- Th3Si2 [P4/mbm]: B3LYP heat of formation -0.64 eV/atom [expt.: formation enthalpy -279.6 kJ/mol (298 K)]
- lorandite (TlAsS2): HSE06+D3 heat of formation -0.29 eV/atom
- C7H7N5O2S [P-1]: r²SCAN+rVV10 heat of formation -0.09 eV/atom
- NbPt6Ga [P4/mmm]: BEEF-vdW heat of formation -0.55 eV/atom
- Mo2Rh5Ir [Amm2]: r2SCAN heat of formation -0.28 eV/atom
- ZrPt2Se5Te [Cm]: HSE06+D3(BJ) heat of formation -0.70 eV/atom
- La4CSe3 [P2/c]: HSE06 (remark: doubtful: it includes the strain energy of another functional's geometry) heat of formation -1.72 eV/atom
- Zn2FeWO6 [P1]: r²SCAN+U heat of formation -1.85 eV/atom
- BeBr2 [Ibam]: AM05 (remark: it relaxed far from the starting structure) heat of formation -1.02 eV/atom [expt.: formation enthalpy -88.4 kcal/mol (298 K)]
- TiFeRhAl [F-43m]: r2SCAN heat of formation -0.73 eV/atom
- HfW2O8 [P-3m1]: r²SCAN+rVV10 heat of formation -2.67 eV/atom
- CuS2O6F2 [P-1]: r²SCAN+U+rVV10 heat of formation -1.51 eV/atom
- BaBr2·2H2O [C2/c]: r2SCAN heat of formation -1.57 eV/atom [expt.: formation enthalpy -1366 kJ/mol for BaH4(BrO)2, or -1.573 eV/atom (table of standard values taken from Lange's Handbook)]
- ordered W0.75Mo0.25C [Amm2]: PET-MAD-S 1.6 (machine-learned potential) heat of formation -0.21 eV/atom
- AgV2(P2O7)2 [P-1]: r2SCAN heat of formation -2.33 eV/atom
- MgRh6Ge4 [P-6m2]: r2SCAN heat of formation -0.57 eV/atom
- ZrTiIn2 [P4/mmm]: r2SCAN heat of formation -0.34 eV/atom
- NaCm2F8 [C2/m]: r2SCAN heat of formation -3.69 eV/atom
- ZrWMo [I4mm]: HSE06 (remark: doubtful: it includes the strain energy of another functional's geometry) heat of formation 0.02 eV/atom
- Ni7O8 [Fm-3m]: r2SCAN heat of formation -1.16 eV/atom
- LiSbSe2 [R-3m]: r2SCAN heat of formation -0.70 eV/atom
- Fe2NiAl [F-43m]: TPSS heat of formation -0.29 eV/atom
- ScPdP [P-62m]: optB86b-vdW (remark: doubtful: it includes the strain energy of another functional's geometry) heat of formation -1.26 eV/atom
- Mo2PtNi [P4/mmm]: PET-OMat-S (machine-learned potential) heat of formation -0.14 eV/atom